We ran r2SCAN meta-GGA on Nb$_{3}$ScO$_{9}$ [P2$_{1}$/m, #11] and found that its density ρ is 5.10 g/cc, its E$_{hull}$ (compound itself excluded from the hull) is 51 meV atom⁻¹ and its cohesive energy of the solid is 6.82 eV/atom. When Zn$_{2}$Cr$_{4}$CO [P-3m1, #164] is calculated with DFT (PBEsol) (remark: not the ground state; doubtful), the density of states N(E) averaged over approximately E$_{F}$ ± 0.2 eV is 1.042 states/eV per atom, the Voigt–Reuss–Hill shear modulus is 114.6 GPa, the aggregate Young's modulus Y (VRH) is 288.2 GPa, the elastic tensor component C$_{11}$ is 329.7 GPa, the elastic tensor component C$_{12}$ is 91.68 GPa and the elastic tensor component C$_{13}$ is 149.8 GPa. When PtSn$_{2}$S$_{6}$ [P-3m1, #164] is calculated with rev-vdW-DF2, the conduction-band effective mass is 0.40 m0. When HgRb$_{2}$Cs$_{2}$P$_{2}$ [R-3m, #166] is calculated with r²SCAN+rVV10, the calculated smallest direct gap including spin–orbit coupling (SOC) is 1.26 eV. Experiment gives Co0.25Pt0.75 (Pm-3m) a saturation moment per atom of 0.61 μB. When Pt$_{3}$Co [Cmmm, #65] is calculated with DFT (PBEsol), the magnetization M is 0.71 μB per atom. We ran r²SCAN+rVV10 with HSE06 band edges on the 1T-TaSe$_{2}$/1L SnSe junction (remark: this method failed a lab check: a barrier's change between two contacts, against spectra) and found that its Schottky barrier Φ$_{n}$ is 1.45 eV and its Schottky barrier Φ$_{p}$ is 0.0952 eV. When m-Nb$_{12}$O$_{29}$ is calculated with HSE06 hybrid DFT, the largest unsigned sphere-projected magnetic moment among niobium sites is 0.12 μB. We ran HSE06 hybrid DFT on yavapaiite-type BaZrP$_{2}$O$_{8}$ and found that its calculated minimum vertical gap between the valence and conduction bands is 6.20 eV and its calculated E$_{gap}$ with SO coupling is 6.17 eV. We ran r²SCAN+rVV10 on a-Ge$_{5}$Se$_{24}$S$_{71}$ (remark: a learned potential made the glass; its conductivities tend to be high) and found that its Cahill-Pohl minimum thermal conductivity at 300 K is 0.28 W/m-K, its κ$_{min}$ (Cahill-Pohl, high-T limit) is 0.29 W/m-K, its longitudinal acoustic velocity is 2.32 km s⁻¹ and its transverse sound velocity v$_{t}$ is 1.23 km s⁻¹. When Ca8AuAs5 [I-4] is calculated with r²SCAN+rVV10 shifted to the HSE06 gap, the n(0) is 3.16, the electronic part of the relative permittivity (ε$_{el}$) is 10.0, the index of refraction at 589 nm is 3.98, the optical birefringence (λ → ∞) is 0.096, the 589 nm birefringence is 0.232 and the E$_{onset}$ (direct absorption, α = 1/μm) is 1.67 eV. We ran r2SCAN meta-GGA on Al$_{6}$Rh$_{5}$ [Immm, #71] and found that its density of states at the Fermi level is 0.29 per eV per atom. When CaRb$_{2}$I$_{3}$Cl [Immm, #71] is calculated with DFT (PBEsol) (remark: doubtful), the hole conductivity effective mass (directional harmonic mean) is 1.387 m0. As measured, In2S3 (I41/amd) has a volume of 23.49 Å³/atom (293 K, diffraction). We ran r2SCAN meta-GGA on beta-In$_{2}$S$_{3}$ and found that its average volume per atom is 24.1 Å^3/atom. We ran r2SCAN meta-GGA on GaTiRh$_{2}$ [Fm-3m, #225] and found that its free-carrier plasma frequency is 3.55 eV, its square root of the mean-square Fermi velocity is 3.05 ×10⁵ m/s and its resistivity–mean free path product (ρλ) is 12.6 ×10⁻¹⁶ Ω m². We ran HSE06 hybrid DFT on fluorine on the selenium site in InAgSeS [Cc, #9] and found that its (1+/0) thermodynamic transition level above the valence band edge is 1.21 eV and its (1+/0) thermodynamic transition level below the conduction band edge is 0.01 eV. We ran TM on InBSb$_{2}$ [P-4m2, #115] (-1.6% uniaxial strain along [001]) and found that its density of states N(E) averaged over approximately E$_{F}$ ± 0.2 eV is 0.116 states/eV per atom, its ΔE vs. the undeformed cell is 1.486 meV atom⁻¹ and its uniaxial stress (tension positive) is -1.192 GPa.